Calculated properties

Calculations on ScHfRuZn (P4mm) with r²SCAN yield a 450 nm reflectance of 46 %, a 550 nm reflectance of 53 %, a 633 nm reflectance of 53 % and a 650 nm reflectance of 53 %.

Calculations on Li2Si3O7 (Pbcm) (+1.6% uniaxial deformation along [100]) with PBEsol yield a cell volume per atom of 12.1 Å³ per atom. In the lab, unstrained Li2Si3O7 (Pbcm) shows a volume of 11.95 Å³/atom (298 K, diffraction).

With r²SCAN, we obtain for K2TeO2F4 (I4/m) an elastic constant C16 of 0.0 GPa.

Calculations on Ta6Ru5Pt (Immm) with r²SCAN yield a real part of the dielectric function at 633 nm of 10 and an imaginary part of the dielectric function at 633 nm of 25.

With CHGNet 0.3.0 (machine-learned potential), we obtain for VNiSb (F-43m) (at 2.5 GPa) a lowest q = 0 optical phonon frequency ν_opt (minus sign if imaginary) of 111.5 cm^-1.

Calculations on LiGaCl4 (I-4) with PBEsol yield an E_form of -1.42 eV atom⁻¹.

With r2SCAN+rVV10, we obtain for Na2PaU2Se6 (C2/m) a closest Pa–Se contact distance of 2.87 Å, a closest U–Se contact distance of 2.93 Å and a closest Na–Se contact distance of 3.01 Å.

With r²SCAN, we obtain for ScFe4Sn6 (I-42m) (remark: metallic, and in good metals electrons carry most of the heat) a Pugh's ductility index (B/G) of 2.64, a speed of longitudinal sound waves of 3.93 km/s, a transverse acoustic velocity of 1.97 km/s, an average speed of sound of 2.21 km/s, a Debye temperature θD of 242 K and a minimum lattice thermal conductivity κ_min of 0.59 W m-1 K-1.